r2SCAN gives KAg2As [I4/mmm] an optical permittivity ε_opt of 8.62, a frequency of the softest optical mode at the Brillouin-zone center of 33 cm-1 and a highest zone-centre phonon wavenumber with the longitudinal-optical (LO) correction of 233 cm-1.

r2SCAN+rVV10 gives AgSbP2 [I-42d, tetragonal] a total magnetic moment per atom of 0.00 μ_B/atom.

isotropic Eliashberg theory in PBEsol gives ordered Mg1.5Hg0.5Pt [P4/mmm, tetragonal] a Tc (isotropic Migdal–Eliashberg) of 0.0 K.

PBEsol gives cubic Mg2Sn (external pressure of 1 GPa) (remark: without LO-TO splitting) a top zone-centre optical mode of 224 cm-1. As measured, Mg2Sn (antifluorite, Fm-3m) at ambient pressure has a highest zone-centre phonon of 221 cm⁻¹ (ceramic, 300 K, Raman spectroscopy).

HSE06 gives AgAsTeO6 [Imma, orthorhombic] a calculated bandgap of 0.77 eV.

r2SCAN predicts that the point defect Ga_Ni (6-fold site) in Ni3S4 [I41/amd, tetragonal] (1 out of 12) has a DOS within ~0.4 eV of EF of 0.495 states/eV per atom.

optB88-vdW predicts that LiPdAl2 [Fm-3m, cubic] has a DOS within ~0.2 eV of EF of 0.226 states/eV per atom and a mean Fermi speed of 10.87 10⁵ m/s.

r2SCAN gives Mn3NiH6 [R-3m, rhombohedral] a theoretical density of 5.35 g/cc, a cohesive energy (E_coh) of 2.87 eV/atom and a DOS(EF) of 0.21 per eV per atom.

r2SCAN predicts that ordered Ta0.5Nb0.5N [P-6m2, hexagonal] has a bulk elastic modulus of 346 GPa.

PBEsol predicts that ReWMoO9 [P3m1] (remark: doubtful: the cell and its end members may not have kept one structure) has a mixing energy relative to W2MoO9 and Re2MoO9 in the P-3m1 structure of -3.577 meV/atom.

MS2 gives hcp Cd [P63/mmc, hexagonal] (external pressure of 1 GPa) a DOS within ~0.2 eV of EF of 0.216 states/eV per atom and a mean Fermi speed of 14.38 10⁵ m/s.

PBEsol predicts that GaAl2PAs2 [Cm, monoclinic] has a cell volume per atom of 22.0 A^3/atom.